Calculations on V2Pt3S4Se6 (space group #156) (biaxially strained by -0.75% in the (0001) plane) with PBEsol+DMFT yield a Sommerfeld coefficient γ of 100.88 mJ/(mol K²). Calculations on BaCoRhAsP (space group #21) (1/1 superlattice) with PBEsol+DMFT yield a Sommerfeld coefficient γ of 14.525 mJ/(mol K²). Calculations on Y2Pd2In (space group #71) with DFT (r2SCAN) yield a hull distance of 47 meV atom⁻¹, an energy of cohesion of 4.64 eV/atom, a total density of states (TDOS) at EF of 0.58 per eV per atom, a band-structure Sommerfeld coefficient γ_band of 6.85 mJ/(mol K²) and a density of 7.61 g/cm³. With r2SCAN+rVV10, we obtain for amorphous B60C17N15H8 at 2.468 g/cm³ (remark: a learned potential made the glass) a vibrational entropy at 300 K of 0.744 k_B per atom and an energy of zero-point motion of 148 meV atom⁻¹. With DFT (r2SCAN), we obtain for amorphous Ni49Fe40Hf11 (remark: a learned potential made the glass) a vibrational entropy at 300 K of 3.86 k_B per atom and an energy of zero-point motion of 33.5 meV atom⁻¹. In the lab, MgGeO3 (R-3) shows a volume of 9.67 Å³/atom (diffraction), a density of 4.97 g/cm³ (ilmenite) and a bulk modulus of 187 GPa (ilmenite, powder, isothermal, K' assumed 4, cubic anvil press XRD). With DFT (r2SCAN), we obtain for ilmenite-type MgGeO3 (space group R-3) a 300 K volume of 9.82 Å^3/atom, a density ρ at T = 300 K of 4.90 g/cm³, a bulk modulus without zero-point or thermal effects of 186 GPa, a bulk modulus of elasticity at 0 K of 180 GPa, a bulk modulus of elasticity at 300 K of 177 GPa and a heat capacity at constant pressure (T = 300 K) of 89.0 J/(mol K). With PBEsol+DMFT, we obtain for MgRuAgIn (space group #111) a Sommerfeld coefficient γ of 4.412 mJ/(mol K²). Calculations on CrNbTe4 (space group #10) with r2SCAN+rVV10 yield a hull distance of 50 meV atom⁻¹, an energy of cohesion of 3.85 eV/atom, a total density of states (TDOS) at EF of 0.23 per eV per atom, a band-structure Sommerfeld coefficient γ_band of 3.24 mJ/(mol K²), a density of 6.60 g/cm³ and a formation enthalpy with spin-orbit coupling of -0.423 eV/atom.